Simulation summary

Crystal; Symmetry; Case; Functional; Remark; Result; experimental value
P3Ti5; P6_3/mcm; -; r²SCAN; -; "zz component of the P electric-field-gradient tensor in its principal axis system 2.86 ×10²¹ V/m²; ηQ(P) 0.56"; -
AgAu3; I4/mmm; -; EAM (force field); -; V/N 16.8 Å³ per atom; -
Br2CeLaO2; P4mm; -; r2SCAN+rVV10; -; V/N 20.9 Å³ per atom; -
Ni2Sn3; P6_3/mmc; -; r²SCAN; -; bulk modulus 107 GPa; -
CuAgZnSiSTe3; P1; -; r²SCAN; -; wavenumber of the lowest-lying optical phonon at the Brillouin zone centre (negative if imaginary) 44.22 1/cm; -
CaMoO6Sr2; P2_1/c; -; r²SCAN; -; "rms displacement u_rms of Sr along [100] at T = 298 K 0.092 angstrom; root-mean-square displacement of strontium atoms along b at 298 K 0.091 angstrom; √⟨u_c²⟩ of Sr at 298 K 0.092 angstrom; rms displacement u_rms of Ca along [100] at T = 298 K 0.074 angstrom; root-mean-square displacement of calcium atoms along b at 298 K 0.072 angstrom; √⟨u_c²⟩ of Ca at 298 K 0.075 angstrom"; -
Al2Se2Te2Zn; C2; -; r2SCAN+rVV10; -; "Zn 3d PDOS per atom integrated over occupied states 10; DOS-weighted average of E − E_VBM over occupied Zn 3d states -6.78 eV; Al 3p PDOS per atom integrated over occupied states 1.7; Te 5s PDOS per atom integrated over occupied states 1.7; DOS-weighted average of E − E_VBM over occupied Te 5s states -10.81 eV; Te 5p PDOS per atom integrated over occupied states 4.5"; -
C22H8S6; P-1; at 0.5 GPa; HSE06+D3; -; V/N 12.0 Å³ per atom; C22H8S6 (P-1) at ambient pressure: volume = 12.17 Å³/atom (298 K, diffraction)
HfCoSi; Pnma; -; PBEsol+DMFT at 600 K with a fixed double counting; -; magnetic-ion PDOS normalized to the total DOS at the poorer DMFT gap edge (0 when the gap is absent or determined by a wide band) 0.00 %; -
B2LaNi5; Immm; -; r²SCAN; -; "intraband plasma frequency 3.94 eV; Fermi-surface rms average of vF 4.08 ×10⁵ m/s; ρλ 13.5 ×10⁻¹⁶ Ω m²; plasma frequency along the direction where it is lowest 3.25 eV; maximum plasma frequency 4.38 eV; ρλ product along the best axis 11.7 ×10⁻¹⁶ Ω m²"; -
AsSeCl; C2/m; sheet, 1 layer; rVV10; -; cleavage energy 0.33 J/m^2; -
IrMgSb; Pnma; -; r²SCAN; -; "average QTAIM atomic volume of Mg 6.3 Å³; average QTAIM atomic volume of Ir 28.7 Å³; average QTAIM atomic volume of Sb 22.4 Å³"; -
LiCrCl4; Imma; -; r2SCAN+U; -; "magnitude of the Cr quadrupole coupling constant 18.2 MHz; frequency of the uppermost Cr NQR line 9.16 MHz"; -
KNaO3V; C2/c; -; r2SCAN+U; -; net spin moment 0.17 μB/atom; -
C12H24S4; P2_1; -; r2SCAN+rVV10; -; "average QTAIM atomic volume of C 8.6 Å³; average QTAIM atomic volume of H 6.6 Å³; average QTAIM atomic volume of S 26.8 Å³"; -
Li4RhHfO6; C2; -; HSE06; -; size of the largest magnetic moment inside any rhodium atomic sphere 0.59 Bohr magnetons; -
Bi2Cs4O5; P2_1/m; -; r2SCAN+rVV10; -; "ρ 5.90 g/cm³; energy relative to competing phases 42 meV atom⁻¹; crystal binding energy relative to isolated atoms 3.53 eV atom⁻¹"; -
double perovskite Ca2O6OsSc; -; -; r²SCAN; -; "nearest-neighbour Os–O distance 1.96 angstrom; nearest-neighbour Sc–O distance 2.08 angstrom; nearest-neighbour Ca–O distance 2.34 angstrom"; -
tetragonal NbP(103) on tetragonal Cu2ZnGeSe4(101); -; -; r2SCAN+rVV10; this method failed a lab check: work of separation; work of separation W_sep 1.09 J/m^2; -
BIBO (BiB3O6); Pca2_1; V_B, 4a (0.0, 0.82, 0.08); r2SCAN with HSE06 band edges; further charges may be stable; "unpaired electron count at charge +3 0.00; unpaired electron count at charge +1 0.00; unpaired electron count at charge 0 1; unpaired electron count at charge -1 0.00; unpaired electron count at charge -3 0.00"; -
CdCl6KSb; P312; -; r2SCAN+rVV10; -; "hull distance 40 meV atom⁻¹; crystal binding energy relative to isolated atoms 2.89 eV atom⁻¹; ρ 3.01 g/cm³; formation enthalpy with spin-orbit coupling -1.453 eV atom⁻¹"; -
Ti2Co2IrPtAl2; P-4m2; -; r²SCAN; -; net spin moment 0.01 μB/atom; -
La3MgPd8; R3m; -; r²SCAN; -; "interband contribution to ε2 at 0.5 eV 68; interband contribution to ε2 at 0.75 eV 52; interband contribution to ε2 at 1 eV 39; interband contribution to ε2 at 1.25 eV 28; interband contribution to ε2 at 1.5 eV 28; interband contribution to ε2 at 2 eV 17"; -
C24H32Cl4N8O2Pt; P-1; -; r2SCAN+rVV10; -; formation enthalpy -0.12 eV atom⁻¹; -
O3PbRb2; Cmc2_1; evaluated at temperature T = 300 K; r²SCAN; -; "phonon frequency below which 50% of the heat is carried 39 1/cm; phonon frequency below which 90% of the heat is carried 379 1/cm"; -
CoGdRu; Imma; -; r²SCAN; -; net spin moment 1.71 μB/atom; -
MoNi4V; Pmmn; 2:2 superlattice; PET-OMat-S (machine-learned potential); -; "Hill shear modulus 94.21 GPa; VRH-averaged elastic modulus E 246.2 GPa; polycrystalline Poisson's ratio ν (Hill average) 0.306; polycrystalline P-wave velocity 6.150 km s⁻¹; transverse wave speed cT in a polycrystalline solid 3.249 km s⁻¹; ΘD (elastic) 474.5 K"; -
NbS2Sn; P6_3/mmc; -; r²SCAN; -; "intraband plasma frequency 4.25 eV; Fermi-surface rms average of vF 7.52 ×10⁵ m/s; ρλ 24.3 ×10⁻¹⁶ Ω m²; plasma frequency along the direction where it is lowest 2.20 eV; maximum plasma frequency 4.97 eV; ρλ product along the best axis 18.3 ×10⁻¹⁶ Ω m²"; -
Ni5O4(AsO4)2; C2; -; r2SCAN+U; -; "effective mass of holes at 2° to the ab-plane normal 4.8 mₑ; hole effective mass at 2° from the a axis 13 mₑ; mh* along b 14 mₑ"; -
BaLaRh4; F-43m; (100) facet, half a plane of La termination above 2 Rh; r²SCAN; -; directionally averaged tensile surface stress 0.7 N/m; -
cubic Ge(110) on hexagonal LiO(10-10); -; -; r2SCAN+rVV10; -; "work of separation W_sep 0.27 J/m^2; minimum distance across the interface d_min 2.00 angstrom; dipole-induced potential shift at the interface 1.77 eV"; -
Al2As4Sr3; Pnnm; -; r2SCAN+rVV10; -; "hole effective mass along c 0.20 mₑ; mh* along b 0.85 mₑ; mh* (∥ a) 6.9 mₑ"; -